DFT results

formula	space group	case	functional	remark	result	observed
Li3SmTb2Te6	C2/m	-	r²SCAN+rVV10 shifted to the HSE06 gap	4f levels left out	computed absorption onset energy minus bandgap 1.28 eV; direct absorption edge (α = 10 μm⁻¹) 2.78 eV; linear absorption coefficient (direct transitions, 589 nm) 0.00 per μm; limiting efficiency of a 0.5-micrometre-thick solar cell based on the direct absorption spectrum 4.1 %	-
Na3MoH8	I-42m, tetragonal	-	DFT (r2SCAN)	-	Mo-site V_zz -6.07 ×10²¹ V/m²; electric field gradient asymmetry η at the molybdenum nucleus 0.00; Mo NQCC (absolute value) 3.23 MHz; highest Mo NQR frequency 0.969 MHz	-
Na3Li3CrBr8	C2/m, monoclinic	-	r²SCAN+U+rVV10	-	formation energy per atom -1.59 eV atom⁻¹	-
SrAg2SiSe4	I222, orthorhombic	CB electrons	r²SCAN + spin-orbit coupling	The undoped crystal's own electrons and holes change the coefficient by 10 μV/K or more up to 10¹⁸ per cm³ at 900 K, and the second set's often at heavier doping and lower temperature too. Those values hang on the gap, and on giving electrons and holes the same relaxation time. r2SCAN usually makes a gap too narrow. HSE06 gives these bands a gap of 0.97 eV	(S²σ/τ)_max at T = 300 K 2.2 ×10¹⁰ W/(m K² s); (S²σ/τ)_max at T = 600 K 11 ×10¹⁰ W/(m K² s); (S²σ/τ)_max at T = 900 K 23 ×10¹⁰ W/(m K² s)	-
Ba2Pt4Sn3Bi	P-4m2	-	DFT (r2SCAN)	-	Ba-site V_zz -2.04 ×10²¹ V/m²; electric field gradient asymmetry η at the barium nucleus 0.53; Ba NQCC (absolute value) 11.6 MHz; highest Ba NQR frequency 6.08 MHz; Bi-site V_zz -36.6 ×10²¹ V/m²; electric field gradient asymmetry η at the bismuth nucleus 0.00	-
Mg2FeCo3	R-3m	-	DFT (r2SCAN)	-	11 component of the elastic stiffness tensor in Voigt notation 219 GPa; 12 component of the elastic stiffness tensor in Voigt notation 78.1 GPa; 13 component of the elastic stiffness tensor in Voigt notation 65.3 GPa; 33 component of the elastic stiffness tensor in Voigt notation 226 GPa; 44 component of the elastic stiffness tensor in Voigt notation 58.2 GPa; 14 component of the elastic stiffness tensor in Voigt notation 9.0 GPa	-
LaCo2B2	I4/mmm	-3% biaxial strain in the (001) plane	DFT-PBEsol	-	electrical resistivity at 300 K 19.1 μΩ-cm	unstrained LaCo2B2 (I4/mmm): resistivity = 70 μΩ cm (polycrystal, 300 K, DC four-probe)
Li4Al3Si3O12Cl	P-43n, cubic	at T = 300 K	DFT (r2SCAN)	-	cubic anharmonic force as a percentage of the harmonic force at classical thermal displacements 14; four-phonon percentage of the total scattering rate of heat-carrying phonons 8; percentage contribution of tunneling to thermal conductivity 8	-